Calculated properties

PBEsol+DMFT at 600 K predicts that wurtzite MnO (double counting: following, kelvin: 600) has a magnetic ions' share of the states at the poorer edge of the gap by DMFT, taken as 0 if there is no gap or a wide band sets it of 0.0 % and a mean lasting moment of the Mn atoms by DMFT of 4.8 μB.
a calculation of the electrons' pair interaction (RPA screening on LDA's bands, with Morel-Anderson retardation) predicts that CsCl-type CoSc has a Coulomb repulsion μ* for phonons of 25 meV of 0.09.
DFT-PBEsol gives rutile F2Mg (ε_[001] = -2%, uniaxial) a lowest optical phonon at the zone centre (negative if imaginary) of 76.38 cm⁻¹, a mean lattice thermal conductivity at 300 K of 21.14 W/(m K), a lattice thermal conductivity across the c axis at 300 K of 17.03 W/(m K), a lattice thermal conductivity along the c axis at 300 K of 29.37 W/(m K) and a mean lattice thermal conductivity at 300 K with a single isotope of each element of 21.43 W/(m K). As measured, unstrained F2Mg (P42/mnm) has a thermal conductivity of 14.6 W/(m K) (329 K), a thermal conductivity of 21 W/(m K) (single crystal, in the basal plane) and a thermal conductivity of 0.21 W/(cm K) (single crystal, along c, at 273 or 293 K).
rVV10 predicts that GePdSi (I-4m2, no. 119) (same cell size and shape as PdPtGe) has a density of states within about 0.2 eV of the Fermi level of 0.444 states/eV per atom and a mean Fermi velocity of 6.020 10⁵ m/s.
DFT-PBE gives Ag2CuAl (I-4m2) a density of states within about 0.2 eV of the Fermi level of 0.313 states/eV per atom.
r2SCAN+rVV10 gives AuI3Rb (C2/m, no. 12) a calculated band gap of 0.59 eV. Experimentally, AuI3Rb (C2/m) has a band gap of 1.11 eV (distorted double perovskite, monoclinic, powder absorption spectroscopy).
PBEsol+D3(BJ) gives Cs2SnCdCl6 (P4/mmm) (remark: doubtful: the gap is so narrow that the bands may be crossed or inverted) a calculated band gap of 0.04 eV.
r2SCAN+U predicts that FeNbO4 (P2/c, no. 13) has a shear modulus of 45.3 GPa and a Young's modulus of 125 GPa.
DFT-PBEsol gives beta-AlCuO2(100) (7.8 Å thick film) a surface energy of 1.00 J/m².
DFT-PBE gives carbon incorporated on the nitrogen sublattice (CN) (next to 4 Al and 2 Sc) in ordered Sc0.5Al0.5N (C2/m, no. 12) (1 out of 16) a calculated widest gap near the Fermi level of 0.499 eV and a calculated gap between filled and empty levels of 0.000 eV.
DFT-PBE gives CsCl-type AuY a formation energy of -0.90 eV per atom.
DFT (r2SCAN) predicts that SrTa2N4 (Cmcm) has an electron mass in the lightest direction of 0.28 mₑ, an electron mass in the heaviest direction of 0.89 mₑ, a density-of-states mass of the electrons of 0.56 mₑ, an electrons' distance to the next band at their edge of 0.87 eV, an electrons' least distance to the next band, among the states near their edge of 0.57 eV and a hole mass in the lightest direction of 0.63 mₑ.